Calculations on trigonal HfWS₂Te₂ (No. 156) with r2SCAN+rVV10 yield a lowest optical phonon at the zone centre (negative if imaginary) of 20.07 cm⁻¹.
Calculations on tetragonal Ti₃FeAl₄ (No. 123) with DFT (PBEsol) yield a lowest optical phonon at the zone centre (negative if imaginary) of 109.8 cm⁻¹.
Calculations on monoclinic CaLaZnTaO₆ (No. 8) with SevenNet-0+D3(BJ) (machine-learned potential) yield a lowest optical phonon at the zone centre (negative if imaginary) of 56.29 cm⁻¹.
With rVV10, we obtain for hexagonal WSe₂ (No. 186) a lowest optical phonon at the zone centre (negative if imaginary) of 10.39 cm⁻¹, a mean lattice thermal conductivity at 300 K of 27.27 W/(m K), a lattice thermal conductivity across the c axis at 300 K of 40.29 W/(m K) and a mean lattice thermal conductivity at 300 K with a single isotope of each element of 29.10 W/(m K). In the lab, WSe2 (P63/mmc) shows a thermal conductivity of 40 W/(m K) (in the basal plane, 295 K, time-domain thermoreflectance).
With DFT (PBEsol), we obtain for rhombohedral ordered In₀.₆Al₀.₄P₀.₆As₀.₄ (No. 160) (at 6 GPa) a lowest optical phonon at the zone centre (negative if imaginary) of 29.39 cm⁻¹.
Calculations on orthorhombic NaLi₂Sb (No. 38) with SevenNet-0 (machine-learned potential) yield a lowest optical phonon at the zone centre (negative if imaginary) of -46.40 cm⁻¹.
Calculations on monoclinic ordered Sc₀.₅In₀.₂₅Al₀.₂₅N (No. 6) with DFT (r2SCAN) yield a lowest optical phonon at the zone centre (negative if imaginary) of 118.6 cm⁻¹.
With DFT (LDA), we obtain for H2HgNCl (Pmma) (-1% uniaxial strain along [010]) a lowest optical phonon at the zone centre (negative if imaginary) of 44.94 cm⁻¹.
With DFT (r2SCAN), we obtain for Na2InGaSe4 (I-42m) a lowest optical phonon at the zone centre (negative if imaginary) of 53.38 cm⁻¹.
Calculations on FrK2F3 (P-3m1) (+2.4% uniaxial strain along [0001]) with PET-MAD-S 1.6 (machine-learned potential) yield a lowest optical phonon at the zone centre (negative if imaginary) of 39.23 cm⁻¹.
With DFT (r2SCAN), we obtain for tetragonal ordered Mg₀.₂₅Hg₀.₂₅Zn₀.₅S (No. 115) a lowest optical phonon at the zone centre (negative if imaginary) of 31.47 cm⁻¹.
With r2SCAN+D3(BJ), we obtain for rhombohedral Ta₂CSe₂ (No. 166) a lowest optical phonon at the zone centre (negative if imaginary) of 101.7 cm⁻¹.
Calculations on trigonal Y₂O₂Te (No. 164) with MACE-MPA-0 (machine-learned potential) yield a lowest optical phonon at the zone centre (negative if imaginary) of 90.70 cm⁻¹.
With hybrid DFT (HSE06), we obtain for cinnabar-type CdTe (P3121) (+0.5% uniaxial strain along [1-100]) a lowest optical phonon at the zone centre (negative if imaginary) of 23.06 cm⁻¹.
With PET-MAD-S 1.6 (machine-learned potential), we obtain for MgTiAuPd (F-43m) a lowest optical phonon at the zone centre (negative if imaginary) of 63.99 cm⁻¹.
Calculations on monoclinic Na₄H₂O₂BrCl (No. 6) with DFT (PBEsol) yield a lowest optical phonon at the zone centre (negative if imaginary) of 62.98 cm⁻¹.